Simulation summary

Within DFT-r2SCAN, NiSnO3 (space group R-3) is found to have a cell parameter a of 5.252 Å, a cell parameter along the c axis of 13.93 Å, a volumetric mass density of 6.748 g/cm³, an avg. NN distance r_NN of 2.037 Å and a mean Sn–neighbor distance (6 nearest neighbors) of 2.084 Å.

Within DFT-r2SCAN, ThCr2Si2-type As2BaRh2 (uniaxial strain ε = +2% along [001]) is found to have a cell parameter a of 4.032 Å, a cell parameter along the c axis of 13.29 Å, a volumetric mass density of 7.575 g/cm³, an avg. NN distance r_NN of 2.648 Å, a distance from arsenic to the closest atom in its first coordination shell of 2.448 Å and a longest As–neighbour distance in the first coordination sphere of 2.448 Å. Experimentally, unstrained As2BaRh2 (tetragonal ThCr2Si2 type, I4/mmm) has a = 4.053, c = 12.77 Å (single crystal X-ray diffraction).

Within DFT-r2SCAN, hexagonal MgSnZr6 (space group P-6m2) is found to have a cell parameter a of 6.330 Å, a cell parameter along the c axis of 5.167 Å, a volumetric mass density of 6.393 g/cm³, an avg. NN distance r_NN of 3.133 Å and a mean Zr–neighbor distance (12 nearest neighbors) of 3.167 Å.

cubic PdPtTa6 (space group Pm-3) was studied in DFT-r2SCAN, where its cell parameter a equals 5.169 Å, its volumetric mass density equals 16.68 g/cm³, its avg. NN distance r_NN equals 2.658 Å, its distance from platinum to the closest atom in its first coordination shell equals 2.889 Å and its longest Pt–neighbour distance in the first coordination sphere equals 2.889 Å.

Within DFT-PBEsol, HfTi2Cr2N5 (space group R-3m) (remark: not the ground state) is found to have a cell parameter a of 3.035 Å, a cell parameter along the c axis of 35.19 Å, a volumetric mass density of 7.956 g/cm³ and an avg. NN distance r_NN of 2.087 Å.

Within revPBE, half-Heusler DyNiSb is found to have a cell parameter a of 6.397 Å. Experiment gives it a = 6.298 Å (powder).

BaPd2Au4 (space group I4/mmm) was studied in DFT-r2SCAN, where its cell parameter a equals 7.115 Å, its cell parameter along the c axis equals 5.534 Å, its volumetric mass density equals 13.49 g/cm³, its avg. NN distance r_NN equals 2.819 Å and its separation of the closest pair of atoms equals 2.767 Å.

CCr2Ge MAX phase was studied in r2SCANh, where its cell parameter a equals 3.029 Å and its cell parameter along the c axis equals 12.291 Å. Experimentally, it has a = 2.954, c = 12.107 Å (295 K, powder XRD).

trigonal Br6LiRb2Rh (space group P-3m1) was studied in DFT-HSE06, where its cell parameter a equals 7.459 Å, its cell parameter along the c axis equals 6.520 Å, its volumetric mass density equals 4.018 g/cm³, its avg. NN distance r_NN equals 2.736 Å and its separation of the closest pair of atoms equals 2.494 Å.

orthorhombic HgSeSi (space group Pmn21) was studied in DFT-PBEsol, where its cell parameter a equals 3.500 Å, its unit-cell parameter b equals 7.060 Å, its cell parameter along the c axis equals 5.307 Å, its avg. NN distance r_NN equals 2.607 Å and its mean Si–neighbor distance (3 nearest neighbors) equals 2.511 Å.

orthorhombic Hf2MoPtSi2 (space group Pmn21) was studied in DFT-r2SCAN, where its cell parameter a equals 3.718 Å, its unit-cell parameter b equals 6.741 Å and its cell parameter along the c axis equals 7.822 Å.

Within DFT-HSE06, orthorhombic CaO2 (space group Cmcm) is found to have a cell parameter a of 4.605 Å, a unit-cell parameter b of 8.132 Å, a cell parameter along the c axis of 4.584 Å, a volumetric mass density of 2.789 g/cm³, an avg. NN distance r_NN of 1.781 Å and a distance from calcium to the closest atom in its first coordination shell of 2.376 Å. In the lab, CaO2 (I4/mmm) shows a density of 3.23 g/cm³.

Within r2SCAN+D3(BJ), tetragonal BeSe (space group P4/nmm) is found to have a cell parameter a of 3.626 Å, a cell parameter along the c axis of 5.612 Å, a volumetric mass density of 3.959 g/cm³ and an avg. NN distance r_NN of 2.252 Å. In experiments on BeSe (sphalerite, F-43m), the density is 4.315 g/cm³.

Within DFT-r2SCAN, Ta2Nb2CN (space group P3m1) (-2% biaxial strain in the (0001) plane) is found to have a cell parameter a of 3.054 Å, a cell parameter along the c axis of 9.947 Å, a volumetric mass density of 11.86 g/cm³, an avg. NN distance r_NN of 2.167 Å, a distance from tantalum to the closest atom in its first coordination shell of 2.153 Å and a longest Ta–neighbour distance in the first coordination sphere of 2.168 Å.

Within DFT-r2SCAN, Ga3P2Sb (space group I-4m2) (+2.4% biaxial strain in the (001) plane) is found to have a cell parameter a of 4.110 Å, a cell parameter along the c axis of 16.67 Å, a volumetric mass density of 4.633 g/cm³, an avg. NN distance r_NN of 2.454 Å, a distance from antimony to the closest atom in its first coordination shell of 2.602 Å and a longest Sb–neighbour distance in the first coordination sphere of 2.602 Å.

orthorhombic BCr was studied in r2SCAN-L, where its cell parameter a equals 2.919 Å, its unit-cell parameter b equals 7.814 Å and its cell parameter along the c axis equals 2.908 Å. As measured, BCr (Cmcm) has a = 2.978, b = 7.87, c = 2.935 Å (on the paper's own axes).

Zn replacing Ga (Zn_Ga) (10-fold site) in cubic Ga3RuY (space group Pm-3m) (substituted fraction x = 1/18) was studied in DFT-r2SCAN, where its cell parameter a equals 6.387 Å, its avg. dopant–NN distance (10 neighbors) equals 2.796 Å and its lattice volume change on a per-atom basis equals -0.069 %.

trigonal NbV5 (space group P-3m1) was studied in DFT-r2SCAN, where its cell parameter a equals 4.305 Å, its cell parameter along the c axis equals 5.260 Å, its volumetric mass density equals 6.837 g/cm³ and its avg. NN distance r_NN equals 2.551 Å.

orthorhombic CsTe3TmZn (space group Cmcm) was studied in PBE0, where its cell parameter a equals 4.390 Å, its unit-cell parameter b equals 17.192 Å and its cell parameter along the c axis equals 11.593 Å. Measurements on it find a = 4.347, b = 16.712, c = 11.516 Å (153 K, diffraction, on the paper's own axes).

CaScMg4Cu4 (space group P-1) was studied in DFT-PBEsol, where its cell parameter a equals 5.308 Å, its unit-cell parameter b equals 6.493 Å, its cell parameter along the c axis equals 6.496 Å, its volumetric mass density equals 3.718 g/cm³ and its avg. NN distance r_NN equals 2.577 Å.

monoclinic SSn (space group P21/m) was studied in r2SCAN+rVV10, where its cell parameter a equals 4.264 Å, its unit-cell parameter b equals 4.011 Å, its cell parameter along the c axis equals 5.966 Å, its volumetric mass density equals 5.168 g/cm³, its avg. NN distance r_NN equals 2.626 Å and its mean S–neighbor distance (3 nearest neighbors) equals 2.667 Å. Experiment gives SSn (orthorhombic, Pnma) a density of 5.08 g/cm³.

Within DFT-r2SCAN, rhombohedral perovskite AlBiO3 is found to have a cell parameter a of 5.372 Å, a cell parameter along the c axis of 13.35 Å, a volumetric mass density of 8.476 g/cm³ and an avg. NN distance r_NN of 1.956 Å. In the lab, it shows a = 5.375, c = 13.391 Å (powder) and a density of 8.201 g/cm³ (perovskite, from unit-cell volume).

thortveitite (Sc2Si2O7) (space group C2/m) (at 10 GPa) was studied in DFT-HSE06, where its cell parameter a equals 6.416 Å, its unit-cell parameter b equals 8.310 Å, its cell parameter along the c axis equals 4.614 Å, its volumetric mass density equals 3.564 g/cm³, its avg. NN distance r_NN equals 1.689 Å and its distance from silicon to the closest atom in its first coordination shell equals 1.598 Å. Experiment gives Sc2Si2O7 (C2/m) a = 6.503, b = 8.498, c = 4.682 Å (structure refinement, on the paper's own axes). Experiment gives Sc2Si2O7 (thortveitite, C2/m) at ambient pressure a density of 3.3 g/cm³.

NbIrGa5 (space group P4/mmm) (at 10 GPa) was studied in DFT-r2SCAN, where its cell parameter a equals 4.110 Å, its cell parameter along the c axis equals 6.363 Å, its volumetric mass density equals 9.791 g/cm³, its avg. NN distance r_NN equals 2.548 Å, its distance from gallium to the closest atom in its first coordination shell equals 2.472 Å and its longest Ga–neighbour distance in the first coordination sphere equals 2.906 Å.